Computed values

AgHg$_{2}$InSe$_{4}$ (Cm) was studied in r2SCAN+SOC (remark: The undoped crystal's own electrons and holes change the coefficient by 10 μV/K or more up to 10¹⁹ per cm³ at 300 K, up to 10²⁰ at 600 K and up to 10²⁰ at 900 K, and the second set's often at heavier doping and lower temperature too. Those values, of which some even have their sign reversed, hang on the gap, and on giving electrons and holes the same relaxation time. r2SCAN usually makes a gap too narrow. HSE06 gives these bands a gap of 0.23 eV), where its electrical conductivity per relaxation time σ/τ of the undoped material at 300 K equals 1.1 ×10¹⁸ per Ω m s, its electrical conductivity per relaxation time σ/τ of the undoped material at 600 K equals 2.7 ×10¹⁸ per Ω m s and its electrical conductivity per relaxation time σ/τ of the undoped material at 900 K equals 4.5 ×10¹⁸ per Ω m s.

Within HSE06, α-silicon nitride is found to have a theoretical bandgap of 6.14 eV. Measurements on it find an optical gap of 5.6 eV (powder, diffuse reflectance edge).

Within r2SCAN+SOC, hole transport in Ga$_{2}$SnSe$_{4}$ (Cccm) is found to have a Seebeck coefficient S at T = 900 K and doping concentration 1e+18 cm⁻³ of 637 uV/K, a Seebeck coefficient S at T = 900 K and doping concentration 1e+19 cm⁻³ of 440 uV/K, a Seebeck coefficient S at T = 900 K and doping concentration 1e+20 cm⁻³ of 250 uV/K and a Seebeck coefficient S at T = 900 K and doping concentration 1e+21 cm⁻³ of 87 uV/K.

Within r2SCAN+rVV10, amorphous Al38La32Hf30 oxide (remark: a learned potential made the glass) is found to have an isochoric specific heat capacity from harmonic phonons at 500 K of 0.435 kJ/(kg K) and an isochoric specific heat capacity from harmonic phonons at 600 K of 0.450 kJ/(kg K).

Within r2SCAN+rVV10, the Pt (111)/BiOCl (001) (matlockite structure) interface (remark: this method failed a lab check: a work of adhesion's change between two substrates) is found to have a W$_{sep}$ of 0.49 J/m², an interfacial work of adhesion (bounded above by 2γ of the metal) of 0.49 J/m² and a contact angle θ of 140 degrees.

Hf at the Ti position in Ti$_{2}$PtCuAl$_{2}$ (P$\bar{6}$m2) (1/16 substitution) was studied in MACE-MPA-0 (machine-learned potential), where its energy of substitution equals -0.05 eV.

Within r²SCAN, SrAu$_{2}$In$_{2}$ (P4/nmm) is found to have a Sr 4d projected DOS at the Fermi level (states/eV per Sr atom) of 0.51, an Au 5d projected DOS at the Fermi level (states/eV per Au atom) of 0.083, an In 5s projected DOS at the Fermi level (states/eV per In atom) of 0.055 and an In 5p projected DOS at the Fermi level (states/eV per In atom) of 0.56.

Within HSE06, a (110)-oriented slab of CaY$_{2}$Ru (~10 Å thick, indexed on the ordered crystal's axes, outermost Ca replaced by Mg) is found to have a theoretical bandgap of 0.00 eV.

a-Al$_{0.73}$La$_{0.27}$O$_{1.15}$N$_{0.24}$ was studied in r2SCAN+rVV10 (remark: a learned potential made the glass), where its isochoric specific heat capacity from harmonic phonons at 500 K equals 0.646 kJ/(kg K) and its isochoric specific heat capacity from harmonic phonons at 600 K equals 0.674 kJ/(kg K).

Within HSE06+SOC, electrons as charge carriers in LaBiO$_{3}$ (R3c) is found to have a Seebeck coefficient S at T = 300 K and doping concentration 1e+18 cm⁻³ of -653 uV/K, a Seebeck coefficient S at T = 300 K and doping concentration 1e+19 cm⁻³ of -455 uV/K, a Seebeck coefficient S at T = 300 K and doping concentration 1e+20 cm⁻³ of -263 uV/K and a Seebeck coefficient S at T = 300 K and doping concentration 1e+21 cm⁻³ of -95 uV/K.

Within r2SCAN+SOC, electrons in Sr(BF4)2 (P-3m1) is found to have a Seebeck coefficient S at T = 600 K and doping concentration 1e+18 cm⁻³ of -543 uV/K, a Seebeck coefficient S at T = 600 K and doping concentration 1e+19 cm⁻³ of -346 uV/K, a Seebeck coefficient S at T = 600 K and doping concentration 1e+20 cm⁻³ of -163 uV/K and a Seebeck coefficient S at T = 600 K and doping concentration 1e+21 cm⁻³ of -48 uV/K.

Within SG4, TaNi$_{2}$Si$_{2}$ (I4/mmm) is found to have a lowest q = 0 optical phonon frequency ν$_{opt}$ (minus sign if imaginary) of 138.5 cm-1.